Computed values

With r²SCAN and PBEsol+U, we obtain for AgCrSnS4 (#74) a wavenumber of the highest-lying longitudinal polar phonon of 366 cm-1.
With HSE06, we obtain for ZnGa4As4S (#160) a calculated band gap Eg of 1.35 eV.
Calculations on Sr2GdTaO6 (#12) with HSE06 yield a calculated band gap Eg of 5.11 eV.
With r²SCAN, we obtain for TiTe (P63/mmc) (remark: metallic, and in good metals electrons carry most of the heat) a bulk-to-shear modulus ratio of 1.31, a longitudinal sound velocity vL of 4.35 km s⁻¹, a transverse wave speed cT of 2.67 km s⁻¹, a mean sound velocity vm of 2.95 km s⁻¹, a Debye characteristic temperature of 308 K and a minimum phonon thermal conductivity of 0.66 W/m·K.
With r²SCAN, we obtain for AuGaS2 (#166) (evaluated at temperature T = 300 K) a median group velocity vg of the heat carriers in the most thermally resistive direction of 1.8 km s⁻¹ and a median τph (heat carriers, lowest-κ direction) of 15 ps.
With r²SCAN, we obtain for La2CuSi3 (#69) a wavelength at the reflectance minimum of 480 nm and a reflectivity at the bottom of the spectral dip of 43 %.
With r²SCAN, we obtain for La2InO2 (#139) a cell volume per atom of 23.8 Å³/atom.
Calculations on CoCrO3 (#148) with r²SCAN+U yield a net spin moment of 0.00 μB/atom.
Calculations on CaLa2RuO6 (#14) with r²SCAN and HSE06 yield a wavenumber of the highest-lying longitudinal polar phonon of 675 cm-1.
With r²SCAN, we obtain for BaPdZn2Si (#107) ([110]–[001] shear strain: +4.5%) a mean nearest-neighbour distance of 2.672 Å, a minimum distance from Zn to its nearest neighbors of 2.535 Å and a maximum distance from Zn to its first-shell neighbors of 2.688 Å.
Calculations on Cd3In2Sn3O12 (#11) with r²SCAN yield a ρ of 7.58 g/cc, a formation energy with respect to competing phases of 36 meV/atom and a cohesive energy of 4.25 eV/atom.
With r²SCAN, we obtain for ScIrZnGa (F-43m) a DOS at EF with SOC of 0.30 per eV per atom.
Calculations on ScHf3Rh4 (#47) with r²SCAN yield a hyperbolic bandwidth of 0.00 eV and an interband ε2 averaged over 800–2500 nm of 20.
With r²SCAN, we obtain for Zr4Zn2O (P4/mmm) (spin-orbit: if heavy) a lowest principal value of ρe-ph at 300 K from r2SCAN with any correction for spin-orbit interaction of 40.80 μΩ cm, a r2SCAN electrical resistivity anisotropy ratio (max/min, including any SOC correction) of 2.60, a ρph(77 K) from Ziman's formula (r2SCAN, with any SOC correction) of 9.06 μΩ cm, a d ln ρe-ph/dT at T = 300 K (r2SCAN, SOC-corrected where applicable) of 0.360 % per K, a Drude relaxation time at 300 K (r2SCAN, with any spin-orbit correction) of 8.7 fs and an unscreened free-carrier plasma energy (r2SCAN meta-GGA, any SOC correction included) of 3.31 eV.
With r²SCAN+rVV10 with HSE06 band edges, we obtain for rhombohedral BaTiO3 (11-20) deposited on KAuO2 (010) a valence-band edge of BaTiO3 above that of KAuO2 of -0.933 eV and a conduction-band edge of BaTiO3 above that of KAuO2 of -0.166 eV.
Calculations on the (331) surface of CuZnAl (F-43m) with r²SCAN yield a surface formation energy of 1.09 J m-2.
Calculations on CrB-type PrGa with r²SCAN (remark: metallic, and in good metals electrons carry most of the heat) yield a bulk-to-shear modulus ratio of 1.99, a longitudinal sound velocity vL of 3.80 km s⁻¹, a transverse wave speed cT of 2.08 km s⁻¹, a mean sound velocity vm of 2.32 km s⁻¹, a Debye characteristic temperature of 230 K and a minimum phonon thermal conductivity of 0.49 W/m·K.
With r²SCAN with HSE06's shift, we obtain for Bi26.1Ba17.4O56.5 glass (remark: a learned potential made the glass) a calculated E_Tauc of 3.176 eV and a refractive index at 633 nm of 2.107.
Calculations on Hf3Ni4Ge4 (Immm) with r²SCAN yield a ΔHf of -0.69 eV/atom.
Calculations on Na2ScTiO4 (#10) with r²SCAN yield a minimum distance from Ti to its nearest neighbors of 2.082 Å and a maximum distance from Ti to its first-shell neighbors of 2.089 Å.
With r²SCAN, we obtain for NiPt9Al2 (#123) a calculated Eg (with SOC) of 0.00 eV.
Calculations on K4CoMo4O15 (#2) with r²SCAN+U yield a cell volume per atom of 15.6 Å³/atom. When K4CoMo4O15 (P-3) is measured, the volume is 15.53 Å³/atom (298 K, diffraction).
With r²SCAN, we obtain for LaY(AsO4)2 (I-4) a vibrational Helmholtz energy A_vib at 50 K of 72 meV/atom, a vibrational Helmholtz energy A_vib at 100 K of 71 meV/atom, a vibrational Helmholtz energy A_vib at 200 K of 62 meV/atom, a vibrational Helmholtz energy A_vib at 298 K of 46 meV/atom, a vibrational Helmholtz energy A_vib at 600 K of -38 meV/atom and a vibrational Helmholtz energy A_vib at 1000 K of -204 meV/atom.
Calculations on SrLaCuSi3 (Fmmm) with r²SCAN yield a width of the hyperbolic energy window of 0.00 eV, a C*ab of 5, a lightness index L* of 72, a CIELAB red–green component of -5, a b* value of 1 and a minimum ħω_p over polarizations of 2.08 eV.